Calculated properties

Zn3Cd2In2S8 (space group F222), -3.6% equibiaxial strain in (001) by PET-OMat-S+D3(BJ) (machine-learned potential) → minimum optical phonon frequency ω_min at the Γ point (imaginary modes negative) 34.66 cm⁻¹
ordered Ba0.5Ca0.5Se (space group R-3m) by HSE06 → mean atomic volume 31.1 Å³ per atom
Pd3Te2 (space group R32), (0001) slab, d_slab = 7.9 Å by r²SCAN+rVV10 → density of states within about 0.2 eV of the Fermi energy 0.891 states/eV per atom
VCrB4 (space group I-4m2) by r²SCAN → electric field gradient Vzz at V -1.31 ×10²¹ V/m², EFG asymmetry (V) 0.00, absolute value of the nuclear quadrupole coupling constant of vanadium 1.64 MHz, highest NQR transition frequency for V 0.352 MHz, electric field gradient Vzz at Cr -0.42 ×10²¹ V/m², EFG asymmetry (Cr) 0.35
W8Se9S16 (space group P-3) by r²SCAN+rVV10 → net spin moment 0.00 Bohr magnetons per atom
V4O5(PO4)2 (space group P1) by r²SCAN+U → net spin moment 0.21 Bohr magnetons per atom
zircon-type hafnium(IV) silicate, O-site vacancy complexed with B on the Si site (V(O)–B(Si)) by HSE06 → pairing energy (isolated defects minus complex) for B(Si)⁰ + V(O)²⁺ → (B(Si)–V(O))²⁺ 1.99 eV, pairing energy (isolated defects minus complex) for B(Si)⁻ + V(O)²⁺ → (B(Si)–V(O))⁺ 3.00 eV, pairing energy (isolated defects minus complex) for B(Si)⁻ + V(O)⁺ → (B(Si)–V(O))⁰ 1.76 eV, pairing energy (isolated defects minus complex) for B(Si)⁻ + V(O)⁰ → (B(Si)–V(O))⁻ -0.81 eV
c-indium sesquioxide, Hf on the In site complexed with C on the O site (Hf(In)–C(O)) by HSE06 (remark: the host may rearrange around C_O–Hf_In(+5); C_O–Hf_In(+5) may not be converged; C_O(+6) may not be converged) → pairing energy (isolated defects minus complex) for Fermi level in the middle of the gap -1.79 eV
Zr2Ir2BiAs (space group Pm) by r²SCAN shifted to the HSE06 gap → principal refractive index at 589 nm (32° from a) 4.65, 589 nm refractive index for polarization 12° off the c-axis 4.68, refractive index for 589 nm light polarised parallel to the b-axis 4.69
Ag2MgGeSe4 (space group I-4), Ni interstitial (Ni(i)) by the study of a defect (r²SCAN+rVV10, against HSE06's band edges) → ΔHf of the defect at EF = E_VBM + Eg/2 in its most favorable growth limit 1.61 eV, ΔEf of the interstitial (EF at mid-gap, μ of the pure element) 1.15 eV
Cu2HgSnSe3S (space group Cm), Fe on Sn's site, in the growth that favours it most by r²SCAN with HSE06 band edges (remark: further charges may be stable) → formation energy in the 0 charge state with the Fermi level at the valence band maximum 1.12 eV, formation energy in the -1 charge state with the Fermi level at the valence band maximum 1.18 eV, formation energy in the -2 charge state with the Fermi level at the valence band maximum 2.30 eV
LaAlS3 (space group P21/c) by r²SCAN → computed bandgap energy 2.09 eV
wurtzite InN (space group P63mc), Zr on In's site, in equilibrium with the phases into which the crystal would decompose by r²SCAN with HSE06 band edges (remark: further charges may be stable; Its formation energy is below zero at every Fermi level, so either the crystal takes up this defect in bulk, or a competing phase that would limit it isn't listed) → midgap formation energy -0.93 eV
LuIn2GaO6 (space group P-6m2) by GGA-PBEsol → bulk modulus B0 164 GPa
CaMgPd2Al2 (space group P-3m1) by r²SCAN → electric field gradient Vzz at Al 2.11 ×10²¹ V/m², EFG asymmetry (Al) 0.00, absolute value of the nuclear quadrupole coupling constant of aluminum 7.48 MHz, highest NQR transition frequency for Al 2.24 MHz
GaAl2N3 (space group Cm) by HSE06 → computed bandgap energy 4.72 eV [experiment: GaAl2N3 (alloy, P63mc): band gap = 4.87 eV (film, optical transmittance and reflectance)]
In36RuTe17Se18 (space group Cm) by r²SCAN+rVV10 → maximum local magnetic moment 1.55 Bohr magnetons, net magnetization 0.00 T, energy of the lowest non-ferromagnetic order relative to the ferromagnetic state -1 meV per magnetic atom
LaYNb2O8 (space group I-4) by SevenNet-0 (machine-learned potential) → heat of formation -3.12 eV atom⁻¹
RuGe (space group Pnma) by r²SCAN → density of states within about 0.2 eV of the Fermi energy 0.774 states/eV per atom, energy difference ΔE with respect to the P213 phase 47.03 meV atom⁻¹
PdPt7Bi2As2 (space group I4/mmm) by r²SCAN → bulk modulus B0 142 GPa
Rb5CuSbAs (space group R3m) by r²SCAN+D3(BJ)+SOC → heat of formation -0.45 eV atom⁻¹
BaLaCuS3 (space group Pnma) by r²SCAN → mean longitudinal optical phonon energy 31 meV
ordered Cd0.2Mg0.8Se0.2Te0.8 (space group Imm2) by LDA → mean atomic volume 31.5 Å³ per atom
Ca2Co2B2P4O16(OH)2·4H2O (space group P-1) by r²SCAN+U → energy above hull (E_hull) 0.0 meV atom⁻¹, ρ 2.86 g cm⁻³